Calculated properties

We ran r²SCAN+rVV10 on rhombohedral KY(CO₃)₂ (R3̄) and found that its density ρ is 3.01 g/cm3, its formation energy ΔEcp relative to the most competing phases is 26 meV per atom and its energy of cohesion is 6.12 eV atom⁻¹.

In experiments on ZrCu2Zn (Fm-3m), a = 6.18 Å (diffraction). We ran PBEsol on cubic ZrCu₂Zn (Fm3̄m) and found that its density ρ is 8.186 g/cm3, its mean distance to the closest neighbouring atom is 2.654 Å, its cell length a is 6.129 Å and its mean bond length between the Zn site and its 8 nearest neighbours is 2.654 Å.

We ran r²SCAN+U on Na4Ni3FeO8 (R-3m) and found that its density ρ is 4.65 g/cm3, its formation energy ΔEcp relative to the most competing phases is 33 meV per atom and its density of states at the Fermi energy is 0.35 per eV per atom.

When BaB2O4 (β, R3c) is measured, the density is 3.85 g/cm³ (298 K). We ran r2SCAN on orthorhombic BaB₂O₄ (Pbcn) and found that its density ρ is 3.75 g/cm3, its formation energy ΔEcp relative to the most competing phases is 9 meV per atom and its energy of cohesion is 6.57 eV atom⁻¹.

We ran LDA on HfOsSi (P-62m) and found that its density ρ is 14.54 g/cm3 and its density of states at the Fermi energy is 0.41 per eV per atom.

When orthorhombic TlCuSb₂Te₄ (Cmc2₁) is calculated with r²SCAN+rVV10, the density ρ is 6.80 g/cm3 and the energy of cohesion is 2.90 eV atom⁻¹.

When Fe(OH)Cl (Cmc21) is calculated with r²SCAN+U+rVV10, the density ρ is 3.47 g/cm3 and the formation energy ΔEcp relative to the most competing phases is 47 meV per atom.

When GdIr3 (Pm-3m) is calculated with r2SCAN, the density ρ is 18.35 g/cm3, the formation energy ΔEcp relative to the most competing phases is 266 meV per atom, the energy of cohesion is 6.70 eV atom⁻¹ and the density of states at the Fermi energy is 0.97 per eV per atom.

When tetragonal TaVGe (P4/nmm) is calculated with r2SCAN, the density ρ is 11.12 g/cm3, the energy of cohesion is 5.93 eV atom⁻¹ and the density of states at the Fermi energy is 0.52 per eV per atom.

When trigonal SnAsBr (P3̄m1) is calculated with optB88-vdW, the density ρ is 4.64 g/cm3.

Experimentally, KPO3 (phase not stated) has a density of 2.45 g/cm³ (293 K). When orthorhombic KPO₃ (Pnma) is calculated with r2SCAN, the density ρ is 2.43 g/cm3, the formation energy ΔEcp relative to the most competing phases is 13 meV per atom and the energy of cohesion is 4.99 eV atom⁻¹.

We ran r2SCAN on VMoC2 (P63/mmc) and found that its density ρ is 7.16 g/cm3, its energy of cohesion is 6.60 eV atom⁻¹ and its density of states at the Fermi energy is 0.25 per eV per atom.